Computed values

CaPbClF3 in P4/nmm / DD-r2SCANH with spin-orbit coupling / calculated energy gap 5.84 eV
ordered Sn0.5Ge0.5Se in Cm / HSE06 / calculated minimum direct band gap 0.33 eV
AlCaSiH in P3m1, under biaxial strain of -1% in the (0001) plane / PET-OMAD-S (machine-learned potential) / atomic volume 16.6 Å³/atom
RhThP in P63/mmc / r²SCAN / ΔEf -1.45 eV per atom
ZnMgSSe in Pmm2 / PBEsol / lattice parameter a 3.955 Å / lattice parameter b 3.999 Å / c lattice constant 5.666 Å / ρ_calc 3.720 g/cm3 / nearest-neighbor distance averaged over all atoms 2.397 Å / shortest center-to-vertex distance in the Se coordination polyhedron 2.437 Å
PdCoFe2(110) in P4/mmm, film 7.8 angstroms in thickness / PBE / surface energy σ 1.98 J/m^2
Cs2SiS3 in C2/m / PBE / atomic volume 35.1 Å³/atom
CdF2 in P42/mnm / HSE06 / calculated minimum vertical band gap 4.971 eV [experiment: CdF2 (Fm-3m): smallest direct gap = 8.7 eV]
LiRh6SiP3 in P-6m2 / r²SCAN / ΔEf -0.85 eV per atom
ordered In0.5Ga0.5Te, 2D slab, bilayer, parallel stacking, Te over Ga / PBE0+D3(BJ)-ATM / calculated minimum vertical band gap 2.207 eV
In2SrAs2 in P63/mmc, substitutional Si on the As site, 1 out of 12 / r²SCAN (remark: doubtful: the moment doesn't fit the electron count, so bands are partly filled on this k-mesh) / net spin magnetic moment per cell 0.556 Bohr magnetons / maximum spin magnetic moment on a single atom 0.042 Bohr magnetons
antifluorite Li2Se, under biaxial strain of +1% in the (111) plane / PBEsol / lowest zone-centre optic mode frequency (negative when imaginary) 275.8 cm⁻¹ / mean phonon thermal conductivity κph at a temperature of 300 K 9.583 W/mK / lattice thermal conductivity perpendicular to the c axis at 300 K 9.452 W/mK / lattice thermal conductivity parallel to c (300 K) 9.845 W/mK / average lattice thermal conductivity of the isotopically pure crystal at 300 K 10.36 W/mK